KTaSiS5 (P-1) | r2SCAN | cohesive energy per atom with spin-orbit coupling (SOC) 4.59 eV/atom
BaBe(PO4)F (Cc) | r2SCAN | maximum e33 over all directions 0.62 C/m2 | piezoelectric coefficient d33 maximized over crystal orientation 4.2 pC/N | maximum piezoelectric strain constant in shear 5.5 pC/N | hydrostatic d coefficient magnitude 5.7 pC/N | effective g33 along the optimum direction 51.3 mV m/N | max. thickness-mode k² 3.6 %
tetragonal SnZrSc₂N (No. 123), 119Sn Mössbauer spectroscopy | r2SCAN | Sn isomer shift relative to CaSnO₃ or SnO₂ 1.54 mm/s | Sn Mössbauer ΔEQ -0.15 mm/s | EFG tensor eigenvalue Vzz for Sn 1.87 ×10²¹ V/m² | tin electric field gradient (EFG) asymmetry parameter 0.00
amorphous 70.2SiO₂–17B₂O₃–12.9SrO (mol%) | r²SCAN+rVV10 (remark: a learned potential made the glass) | density 2.549 g/cc | Young's modulus E 57.529 GPa | average number of nearest neighbors per cation 4.120 | mean bond length 1.766 Å | formation energy per atom (E_form) -2.897 eV/atom
orthorhombic CoHfAs (No. 62) | HSE06 + spin-orbit coupling | intrinsic electron or hole concentration at 300 K 6.6e+19 per cm³ | intrinsic electron or hole concentration at 600 K 1.5e+20 per cm³ | intrinsic electron or hole concentration at 900 K 3e+20 per cm³
hexagonal AlCuCa (No. 189) | r2SCAN | worst-axis resistivity scaling figure of merit ρ0 × λ 14.0 ×10⁻¹⁶ Ω m²
SrIrGe3 (I4mm) | r2SCAN | frequency of the highest phonon mode 250 cm^-1 | average phonon frequency ⟨ω⟩ 140 cm^-1 | TD derived from the average phonon frequency 269 K | maximum phonon gap 0 cm^-1 | E_ZPE 26.1 meV/atom | cV(298 K) 0.240 J/(g K)
monoclinic ordered Hf₀.₅Ti₀.₅Se₂ (No. 5) | PBEsol+DMFT | largest long-lived d-shell local moment in the paramagnetic state 0.051 Bohr magnetons | max. d-shell μ_inst 1.454 Bohr magnetons
CaGeN₂ (100) (I4̄2d) covered by Li₃As (101̄1) (P6₃/mmc), fit 2 | r²SCAN+rVV10 with HSE06 band edges | valence band offset (film relative to the substrate) 0.656 eV | conduction band offset (film relative to the substrate) -2.27 eV
Ba2CaB2O6 (R-3m) | AM05 | mean atomic volume 13.7 A^3/atom [lab value: Ba2CaB2O6 (C2/m): volume = 13.76 Å³/atom (diffraction)]
rhombohedral TiSHCl (No. 160) | LDA | direction-averaged hole mass mh (harmonic mean) 1.107 m0
LiNd2HO3 (Immm) | r2SCAN | mh* along a 0.62 m0 | b-axis hole mass mh,b 0.64 m0
Ti2GeC (R-3m) | r2SCAN | minimum Ti–C interatomic distance 2.12 Å | minimum Ti–Ge interatomic distance 2.76 Å
monoclinic C₃H₈CaNO₇P (No. 4), n-type carriers | HSE06 + spin-orbit coupling | absolute Seebeck coefficient S(T = 600 K) at doping level N = 1e+18 cm⁻³ -715 uV/K | absolute Seebeck coefficient S(T = 600 K) at doping level N = 1e+19 cm⁻³ -517 uV/K | absolute Seebeck coefficient S(T = 600 K) at doping level N = 1e+20 cm⁻³ -319 uV/K | absolute Seebeck coefficient S(T = 600 K) at doping level N = 1e+21 cm⁻³ -128 uV/K
trigonal Nb₅Ta₄ (No. 164) | r2SCAN | bulk modulus 189 GPa
orthorhombic copper(II) chromate (001) surface (No. 74) | r²SCAN+U+rVV10 | surface ionization potential (IP) 8.40 eV
rhombohedral Zr₆OS (No. 148) | r2SCAN | ε2^inter(0.5 eV) 40 | ε2^inter(0.75 eV) 37 | ε2^inter(1 eV) 36 | ε2^inter(1.25 eV) 33 | ε2^inter(1.5 eV) 26 | ε2^inter(2 eV) 23
triclinic Gd₃La₅O₁₂ (No. 1) | r2SCAN | bulk modulus 127 GPa
tetragonal GaBiSr₂O₆ (No. 87) | HSE06 | ion-clamped dielectric constant 4.56 | refractive index 2.13 | n_max − n_min 0.003 | electronic zero-frequency reflectivity R(0) 0.131 | electronic polarizability 16.8 Å³ per formula unit
Mg (0001) (P6₃/mmc) grown on MoN (112̄0) (P6₃mc) | r²SCAN+rVV10 | work per unit area to separate the interface into two free surfaces 2.25 J m-2 | shortest film–substrate distance 2.12 Å | contact potential difference Φ(film) − Φ(substrate) -0.250 eV
hexagonal NiFe₃Mo₂ (No. 194) | r2SCAN | ε2^inter(3 eV) 20 | ε2^inter(5 eV) 10
tetragonal ordered Mg₀.₅Zn₀.₅PbBi₂ (No. 123), (1+1) SL | PET-OMat-S (machine-learned potential) | ΔHf 0.07 eV/atom
tetragonal FeCs₂BrF₆ (No. 139), non-spin-polarized | rSCAN (remark: doubtful: it includes the strain energy of another functional's geometry) | ΔE relative to the FM-initialized calculation 2441 meV per Fe atom
monoclinic molybdenum oxytetrafluoride (No. 14) | r²SCAN+rVV10 | depth of the hole polaron level 3.63 eV | hole self-trapping energy 1.31 eV | hole polaron migration barrier 0.35 eV